{"compound": "Ca2MoSeO8", "space_group": "I-4", "system": "superlattice with a 1 + 1 repeat", "method": "PET-OMat-S+D3(BJ) (machine-learned potential)", "bulk modulus [GPa]": 84}
{"compound": "ordered inverse spinel Zn2TiO4", "method": "r2SCAN", "bulk modulus [GPa]": 179, "measured": "Zn2TiO4 (alloy, Fd-3m): bulk modulus 162 GPa (synchrotron XRD in a diamond-anvil cell)"}
{"compound": "PtIn2", "space_group": "Fm-3m", "method": "r2SCAN", "bulk modulus [GPa]": 108}
{"compound": "Ca2AlNbO6", "space_group": "Fm-3m", "method": "PBEsol", "bulk modulus [GPa]": 186}
{"compound": "Ca2NH", "space_group": "Fd-3m", "method": "r2SCAN", "bulk modulus [GPa]": 59}
{"compound": "MgNi9Sb2", "space_group": "P4/mmm", "method": "r2SCAN", "bulk modulus [GPa]": 173}
{"compound": "BiSc2NbO8", "space_group": "Cmmm", "method": "r2SCAN", "bulk modulus [GPa]": 183}
{"compound": "Cr8N", "space_group": "P42/mnm", "method": "r2SCAN", "bulk modulus [GPa]": 280}
{"compound": "MgY4Te5", "space_group": "I4/m", "method": "PET-OMat-S (machine-learned potential)", "bulk modulus [GPa]": 54}
{"compound": "K4EuP2S8", "space_group": "Ibam", "method": "r2SCAN+rVV10", "bulk modulus [GPa]": 26}
{"compound": "Sc2SbSe", "space_group": "Pnma", "method": "r2SCAN", "bulk modulus [GPa]": 76}
{"compound": "CH4CsN3", "space_group": "Pnma", "method": "r2SCAN+rVV10", "bulk modulus [GPa]": 28}
{"compound": "CaIn5Al", "space_group": "P4/mmm", "method": "r2SCAN", "bulk modulus [GPa]": 45}
{"compound": "CoAl2", "space_group": "Fd-3m", "method": "r2SCAN", "bulk modulus [GPa]": 144}
{"compound": "Cd6S5Se", "space_group": "R3m", "method": "PET-OMAD-S (machine-learned potential)", "bulk modulus [GPa]": 59}
{"compound": "AgZn8", "space_group": "C2/m", "method": "r2SCAN", "bulk modulus [GPa]": 96}